Calculated properties

| crystal | symmetry | case | measured | method | remark | result |
|---|---|---|---|---|---|---|
| V₂CGe | No. 166 | - | - | r²SCAN | - | ΔHf -0.47 eV atom⁻¹ |
| FeO | No. 71 | - | FeO (cubic, Fm-3m): density 5.7 g/cm³ (298 K) | r2SCAN+U | - | ρ_calc 5.84 g/cm^3 |
| HgSnSe | Cmcm | - | - | r2SCAN+rVV10 | - | ε2^inter(3 eV) 23; ε2^inter(5 eV) 6.4 |
| YZnGa(202̄3) | No. 186 | - | - | r²SCAN | - | specific surface energy 1.45 J/m2 |
| karrooite (MgTi₂O₅) | - | neutral vacant O site (VO), 8f site at (0, 0.05, 0.11), O-rich conditions | - | r²SCAN | - | defect formation energy without geometry optimisation 6.13 eV; change in net magnetisation 0.0 μB |
| BiCrCl6 | C2 | spins 120° spiral | - | HSE06 | - | highest spin moment of any atom 2.782 μB; E − E(FM start) -0.760 meV per Cr atom |
| Ca₂PtGa₃ | No. 8 | - | - | r²SCAN | - | plasma frequency 3.98 eV; vF,rms 6.37 ×10⁵ m/s; interconnect figure of merit ρλ 21.4 ×10⁻¹⁶ Ω m²; min. plasma freq. 2.87 eV; highest plasma frequency ωp in any direction 4.59 eV; product of bulk resistivity and mean free path (ρ0λ) along the optimal axis 15.5 ×10⁻¹⁶ Ω m² |
| RbO₂F₂(100) | No. 12 | slab thickness = 10.0 Å | - | HSEsol | doubtful: it includes the strain energy of another functional's geometry | specific surface energy 0.05 J/m2 |
| ordered Hg₀.₄Zn₀.₆S₀.₄Te₀.₆ | No. 160 | -3% [11̄00] uniaxial strain | - | N12 | - | strain energy per atom 3.890 meV atom⁻¹; axial stress under uniaxial loading (tensile positive) -1.516 GPa |
| Y₂RhNiAl(100) | No. 44 | slab thickness = 6.2 Å | - | r²SCAN | - | mean nearest-neighbour distance 2.575 Å; separation of the film's two opposite outermost atomic planes 4.191 Å; closest atom–atom distance 2.397 Å |
| EuYTl₂ | No. 123 | - | - | r²SCAN | - | ε2^inter(3 eV) 8.7; ε2^inter(5 eV) 7.3 |
| CaLa₂ScSe₄ | No. 10 | - | - | r2SCAN+rVV10 | - | dNN(Sc–Se) 2.79 Å; dNN(Ca–Se) 2.88 Å; dNN(La–Se) 3.00 Å |
| ilmenite-type TiSnO₃ | No. 148 | evaluated at temperature T = 300 K | - | r2SCAN+rVV10 | - | frequency at 50% cumulative lattice thermal conductivity 44 cm⁻¹; frequency at 90% cumulative lattice thermal conductivity 99 cm⁻¹ |
| Al₂Ti₂O₇ | No. 12 | - | - | r²SCAN | - | me* 1.67 m0 |
| NiPd4 | I4/mmm | - | - | r²SCAN | - | modulus of rigidity 67.0 GPa; Young's modulus 180 GPa; Poisson's ratio (μ) 0.34; ρ_calc 11.4 g/cm^3; incompressibility K 187 GPa; elastic anisotropy index Aᵁ 0.83 |
| Hf₄Pd₂In₅ | No. 10 | - | - | r²SCAN | - | product of resistivity and electron mean free path along the least favourable axis 34.1 ×10⁻¹⁶ Ω m² |
| Mn4SnSb3 | P-6m2 | - | - | r²SCAN | - | log-log slope of magnetic moment versus volume 0.65; incompressibility K 59.2 GPa |
| hexagonal WSi2 | P6222 | - | WSi2 (I4/mmm): bulk modulus 222 GPa | r²SCAN | - | dω_max/dP 2.7 cm-1/GPa; Grüneisen parameter of the highest-frequency mode 1.53; lowest Grüneisen parameter among modes from 50 cm-1 upward 0.6; modulus of volume elasticity 237 GPa |
| MgAuZn | No. 74 | - | - | PBEsol | without LO-TO splitting | ω_max(Γ) 274 cm⁻¹ |
| Ti₂CuIn | No. 123 | - | - | r²SCAN | - | mean imaginary dielectric constant ε₂ due to interband transitions at wavelengths of 800 to 2500 nm 29 |
| PdO₂ | No. 186 | evaluated at temperature T = 600 K | - | r2SCAN+rVV10 | - | a-axis phonon thermal conductivity κph 140 W/(m·K); lattice thermal conductivity along [010] 140 W/(m·K); lattice thermal conductivity along the c axis 2.4 W/(m·K) |
| Rb2O2 | Immm | - | density 3.65 g/cm³ (273 K) | r²SCAN | - | energy above the ground-state hull 0.0 meV atom⁻¹; E_coh per atom 2.92 eV atom⁻¹; ρ_calc 3.81 g/cm^3 |
| ScGaCl₆ | No. 5 | - | - | evGW@r2SCAN | - | computed min. direct gap 7.470 eV; median energy of optical transitions 13.28 eV |
| Na2CdCl4 | Pbam | (111) surface, ending in Cl over Cl and Na, from the bulk band edges | - | r²SCAN | - | valence band maximum below the vacuum level 7.41 eV |
| BiBr3 | P21/c | +1% uniaxial strain along [010] | - | rev-vdW-DF2 | - | strain energy per atom 0.140 meV atom⁻¹; axial stress under uniaxial loading (tensile positive) 0.170 GPa |
| Gd₃Lu₄ScH₈O₈ | No. 81 | - | - | r2SCAN+U ΔSCF, scaled to measurement | - | estimated energy of the first Ce³⁺ 4f–5d absorption band 1.99 eV |
| Ni₃Al₂ | No. 123 | - | - | r²SCAN | - | width of the hyperbolic frequency range 0.00 eV; mean imaginary dielectric constant ε₂ due to interband transitions at wavelengths of 800 to 2500 nm 31 |
| Cs₂B₁₂Br₁₂ | No. 148 | - | - | r2SCAN+rVV10 | - | bulk modulus divided by modulus of rigidity 2.52; compressional wave velocity 2.15 km s⁻¹; transverse sound velocity 1.10 km s⁻¹; Debye velocity 1.23 km s⁻¹; ΘD 125 K; minimal lattice thermal conductivity (k_min) 0.28 W/(m·K) |
| monoclinic As₂Te₃ | - | vacant Te site (VTe), Wyckoff position 4i (0.47, 0, 0.71) | - | DD-RSH-CAM | further charges may be stable | (2+/0) transition level below the conduction band 0.15 eV |
| jeremejevite (Al₆(BO₃)₅F₃) | - | n-type conduction | - | HSE06 with spin–orbit coupling | - | thermopower S with 1e+18 carriers/cm³ at 900 K -564 μV/K; thermopower S with 1e+19 carriers/cm³ at 900 K -367 μV/K; thermopower S with 1e+20 carriers/cm³ at 900 K -179 μV/K |
| BaSrNI | No. 166 | - | - | AFQMC on cohesion (with the RPA's size correction) | - | auxiliary-field QMC cohesive energy E_coh 3.728 eV atom⁻¹; correlation share of E_coh 47 % |
| rutile NbO₂ | No. 136 | - | NbO2 (I41/a): volume 11.69 Å³/atom (diffraction) | MACE-MPA-0 (machine-learned potential) | - | mean atomic volume 12.2 Å³/atom |